Simulation summary

With r²SCAN+rVV10, we obtain for the barium bismuth bromide Ba2BiBr (space group R-3m) a total magnetic moment per atom of 0.00 μ_B/atom. With SevenNet-l3i5 (machine-learned potential), we obtain for the tin aluminum carbide SnAl2C2 (space group P-3m1) a frequency of the lowest Γ-point optical mode (negative values denote imaginary frequencies) of -148.5 cm⁻¹. Calculations on rocksalt strontium monosulfide (space group Fm-3m) (+2.4% uniaxial strain along [111], other dimensions held) with DFT-PBEsol yield an effective mass of electrons of 0.40 m_e. With DFT-HSE06, we obtain for kesterite CZGeS a calculated bandgap energy of 1.95 eV. In the lab, Cu2ZnGeS4 (I-4) shows a band gap of 2.07 eV (300 K, optical transmission). Calculations on intermetallic MoRu2Al (space group Fm-3m) with AM05 (remark: without LO-TO splitting) yield a top zone-centre optical mode of 328 cm⁻¹. With DFT-r2SCAN, we obtain for double perovskite Sr2LaBiO6 a crystallographic density D_x of 6.47 g/cm³, a signed distance to the hull of all other phases (positive above) of -16 meV per atom and a cohesive energy of 5.28 eV per atom. Calculations on intermetallic LuRhPdSn (space group F-43m) with DFT-r2SCAN yield a cell volume per atom of 17.9 A^3/atom. Calculations on the cerium boride CeB3 (space group P2/m) with DFT-PBE yield a formation energy of -0.43 eV per atom.